Calculated properties

r2SCAN+U predicts that Cr4(P4O13)(PO4)(P2O7) [P-1] has a volume of 12.1 Å³ per atom.

r2SCAN+rVV10 predicts that TlBiZn2Cl8 [R-3] has an electron effective mass of 1.30 m_e.

r²SCAN gives K3NaP2O6F2 [P-3m1] an electron effective mass of 0.53 m_e.

r²SCAN gives Ca3Al2Si3O12 [Ia-3d] a K/G of 1.57, a longitudinal wave velocity of 9.36 km/s, a S-wave velocity VS of 5.49 km/s, an average elastic wave velocity vm of 6.09 km/s, a characteristic Debye temperature Θ of 831 K and a minimum lattice thermal conductivity κ_min of 2.4 W/(m K). In the lab, it shows a longitudinal speed of sound of 9.331 km/s (295 K, Voigt-Reuss-Hill average of measured elastic constants), a transverse speed of sound of 5.498 km/s (295 K, Voigt-Reuss-Hill average of measured elastic constants), a mean speed of sound of 5.981 km/s (measured elastic constants) and a Debye temperature of 824 K (grossular garnet, 300 K).

r2SCAN+SOC predicts that a neutral vacant nickel site (Va_Ni) in Ir3Ni [P4/mmm] (32-atom cell, Ir-rich) (remark: doubtful: it includes the strain energy of another functional's geometry) has a ΔEf of 1.75 eV.

r2SCAN+U shifted to the HSE06 gap predicts that Na4CrO4 [P-1] has a RI (long-wavelength limit) of 1.70, an ε∞ of 2.87, an index of refraction n for 589 nm light of 1.74, a long-wavelength birefringence of 0.040, a refractive-index anisotropy at 589 nm of 0.046 and a Vd of 22.

r2SCAN+rVV10 predicts that SrCaCe2As4 [P2/m] has an energy above the convex hull of 9 meV per atom, a cohesive energy per atom of 4.64 eV/atom and a calculated density of 5.37 g/cm3.

r²SCAN predicts that AgTeSeO6 [P-31c] has an EFG Vzz (Ag) of -3.45 ×10²¹ V/m², an electric field gradient asymmetry η at the silver nucleus of 0.00, an EFG Vzz (Te) of 4.45 ×10²¹ V/m², an electric field gradient asymmetry η at the tellurium nucleus of 0.00, an EFG Vzz (Se) of 0.89 ×10²¹ V/m² and an electric field gradient asymmetry η at the selenium nucleus of 0.00.

r2SCAN with HSE06 band edges predicts that O vacancy in LaNbO4 [I41/a] has a no-phonon line energy for hole trapping by the defect in charge state +1 of 3.46 eV, a lattice relaxation energy for hole capture by the +1 charge state of 1.49 eV, an average phonon energy for hole capture in charge state +1 of 41 meV, a classical barrier height Eb for nonradiative h⁺ capture at q = +1 of 0.65 eV, an emission maximum assuming radiative hole capture by a center of charge +1 of 1.97 eV and a photoluminescence linewidth at 300 K for recombination of a valence-band hole with the defect in charge state +1 of 0.72 eV.

r²SCAN gives Ba3Bi2O7 [I4/mmm] an ε2 at 3 eV excluding the intraband (Drude) term of 1.9 and an ε2 at 5 eV excluding the intraband (Drude) term of 3.1.

r2SCAN+rVV10 gives K2Y4Sn2S11 [P4/ncc] a conduction-band effective mass parallel to the ab plane of 0.33 m_e.

r²SCAN gives Gd6Al9SiO23N [C2] an incompressibility of 185 GPa.

r²SCAN predicts that CsPd2F5 [Imma] has a distance between the nearest palladium and fluorine atoms of 1.97 angstrom and a distance between the nearest cesium and fluorine atoms of 3.02 angstrom.

PBEsol predicts that OsTlO3 [R-3] (remark: doubtful: the gap is so narrow that the bands may be crossed or inverted) has a calculated band gap Eg of 0.11 eV.

r2SCAN+rVV10 gives Fr2YInI6 [Fm-3m] a splitting of the top two valence bands of 1.25 eV.

r2SCAN+rVV10 predicts that a film of Co2AlSi2(0001) on HfSiO4(100) has a shortest interatomic distance across the interface of 1.78 angstrom and an interface dipole potential step ΔV of 0.96 eV.

r²SCAN gives ZnGa3 [Pm-3m] an ε1 at 633 nm of -62 and an optical dielectric constant (imaginary part, 633 nm) of 17.

r2SCAN+rVV10 predicts that CdBe4Te5 [I-4m2] has a dE_g/dP of -44.6 meV/GPa, a calculated band-gap deformation potential dE_g/d ln V of 2.52 eV, a calculated derivative of the smallest direct gap with respect to ln V of 2.52 eV and a bulk modulus of 56.6 GPa.

r²SCAN gives HfTa2N5 [Cmcm] an incompressibility of 226 GPa.

r²SCAN gives Ti3C2 MXene [P63/mmc] a formation energy from the elements of -0.81 eV/atom.

rVV10 gives ScIr2Ga4 [R-3m] a N(E) within ~0.2 eV of EF of 0.486 states/eV per atom.

HSE06 predicts that Sr5Ca3Mn3Ti5O24 [P1] has a largest unsigned sphere-projected magnetic moment among manganese sites of 2.57 Bohr magnetons.

rSCAN predicts that B5N3As2 [Imm2] (remark: doubtful) has an index of refraction n for 589 nm light of 2.771.

HSE06 predicts that Y2CuGe4O12 [P-1] (remark: the magnetic order is undecided) has a magnetization M of 0.05 μ_B/atom.

PBEsol gives Y6PdPtAg4 [I4/mmm] a N(E) within ~0.4 eV of EF of 0.741 states/eV per atom, an isotropic shear modulus μ (Hill approximation) of 32.53 GPa, a VRH Young's modulus of 86.64 GPa, a maximum zone-centre phonon frequency ω_max of the modelled cell of 171.5 cm^-1, a mixing energy relative to Y3PdAg2 and Y3PtAg2 in the P4/mmm structure of -2.436 meV per atom and a Hill-averaged Poisson ratio of 0.332.

PET-MAD-S 1.6+D3(BJ) (machine-learned potential) predicts that AlGa3Se4Te2 [Cm] (remark: without LO-TO splitting) has a highest optical phonon frequency at Γ of 392 cm^-1.

r2SCAN+rVV10 gives Rb2PtS2 [Immm] a K/G of 1.91, a longitudinal wave velocity of 3.56 km/s, a S-wave velocity VS of 1.98 km/s, an average elastic wave velocity vm of 2.20 km/s, a characteristic Debye temperature Θ of 222 K and a minimum lattice thermal conductivity κ_min of 0.48 W/(m K).

MACE-MPA-0 (machine-learned potential) gives Ca4Pt2FeNiN2 [I4/mmm] (-0.8% biaxial strain in the (001) plane) a lowest zone-center optical phonon frequency (negative if imaginary) of 39.12 cm^-1.

r2SCAN+rVV10 gives Cs3Tb2Br9 [R-3c] (at 300 K) a lattice thermal conductivity κL of an individual 100 nm crystallite along the a axis of 0.25 W/(m K), a κL along b in a single 100 nm grain of 0.25 W/(m K) and a κL along c in a single 100 nm grain of 0.31 W/(m K).

r2SCAN shifted to the HSE06 gap + spin-orbit coupling gives Ba3Bi2Se6 [C2/m] a calculated energy difference ΔE (absorption onset minus band gap) of 0.40 eV, an energy at which direct absorption first reaches 10 per micrometre of 2.07 eV, a linear absorption coefficient (direct transitions, 589 nm) of 11 per μm and a maximum theoretical PV efficiency for a 0.5-micrometer-thick absorber (direct absorption only) of 21.2 %.

r²SCAN predicts that the (100) face of Mg2ZnN2 [C2/m] (18.5 Å film) has a conduction band minimum below the vacuum level of 3.43 eV.

r²SCAN predicts that TiPd3In2 [P4/mmm] has a maximum ρλ over the transport axes of 56.0 ×10⁻¹⁶ Ω m².